According to r2SCAN, TmPd6Sb (Fm-3m) has a mass density of 11.78 g/cc, an E_hull (compound itself excluded from the hull) of 26 meV per atom and a DOS at the Fermi level of 0.30 per eV per atom.
According to PBEsol, MgAu (Pm-3m) (keeping the MgPd lattice) has a DOS near EF (about ±0.2 eV) of 0.247 states/eV per atom, a Fermi velocity averaged over the Fermi surface of 13.23 10⁵ m/s, a Drude plasma energy ħω_p averaged over directions of 9.167 eV and a ρ0λ averaged over transport directions of 8.302 10⁻¹⁶ Ω m².
According to PBE0@PBE, the (010) surface of Ga3PAsSb (Cm) (8.2 Å film) has a calculated lowest direct band-gap energy E_dir of 2.445 eV.
At the r²SCAN+rVV10 level, Rb2NiBr6 (P2/m) shows a largest atomic magnetic moment of 1.46 Bohr magnetons, a magnetization of 0.00 T and a lowest energy among non-FM spin configurations, referenced to FM of -184 meV per magnetic atom.
According to r2SCAN, CsNiO2 (Cmce) has a mass density of 4.94 g/cc and an atomization energy per atom of 4.01 eV/atom.
At the r2SCAN level, MnCrS2 (C2/m) shows a mass density of 4.16 g/cc, an E_hull (compound itself excluded from the hull) of 72 meV per atom, an atomization energy per atom of 4.10 eV/atom and a DOS at the Fermi level of 0.06 per eV per atom.
In the lab, CdSe (P63mc) shows a hole mass of 0.6 m_e (density-of-states), a shear modulus of 15.3 GPa, a Young's modulus of 42 GPa, a C11 of 74 GPa (hexagonal, class 6mm) and a C12 of 46.1 GPa (wurtzite). At the PBEsol level, wurtzite cadmium(II) selenide (P6_3mc) shows an orientationally averaged effective hole mass (harmonic average) of 0.165 m0, a GH of 14.81 GPa, an isotropic Young's modulus in the Voigt–Reuss–Hill (VRH) scheme of 40.60 GPa, an elastic stiffness coefficient c11 of 73.00 GPa and an elastic stiffness coefficient c12 of 44.56 GPa.
At the r2SCAN level, K3AgGe4 (Pmmn) shows a total magnetic moment per atom of 0.00 μB per atom.
According to PBEsol, CdMgS2 (R3m) has an elastic stiffness coefficient c33 of 93.52 GPa, an elastic stiffness coefficient c44 of 15.01 GPa, a Hill-averaged Poisson ratio of 0.368, a polycrystalline P-wave velocity of 4.852 km s⁻¹, a speed of sound (shear waves, polycrystal) of 2.214 km s⁻¹ and a Debye temperature from elastic constants of 259.4 K.
According to DD-r²SCANH with spin-orbit coupling, Sr2BiSbO6 (P21/c) has an excess of the smallest direct bandgap over the fundamental bandgap at the DD-r2SCANH level of 0.61 eV.
At the r²SCAN+rVV10 level, LiH5TeO6 (P1) (NM calculation) shows a mass density of 3.58 g/cc and an atomization energy per atom of 3.76 eV/atom.
At the PBEsol level, a (010) slab of titanium monosilicide (TiSi) (Cmmm) (6.3 Å thick film) (remark: doubtful: it includes the strain energy of another functional's geometry) shows a surface energy of 1.35 J/m2.
In the lab, unstrained ZnTe (sphalerite, F-43m) shows a band gap of 2.2 eV. At the HSE06 level, ZnTe (F-43m) (-1% biaxial strain in the (110) plane) shows a calculated band gap of 2.28 eV.
Measurements on AlN (P63mc) at ambient pressure find a volume of 10.43 Å³/atom (diffraction). At the r2SCAN level, aluminium nitride (AlN) (under 6 GPa) shows an atomic volume of 10.1 Å^3/atom.
According to r²SCAN+rVV10, NaTl3Se4 (P4/mcc) (remark: without LO-TO splitting) has a highest optical phonon frequency at Γ of 201 1/cm.
At the PBEsol level, lithium metaniobate (LiNbO3) (P4mm) (+2.25% shear, axes [001] and [110]) shows an average nearest-neighbor distance ⟨dNN⟩ of 1.920 angstrom, a shortest bond length from O to its first coordination sphere of 1.792 angstrom and a maximum distance from O to its first-shell neighbors of 2.098 angstrom.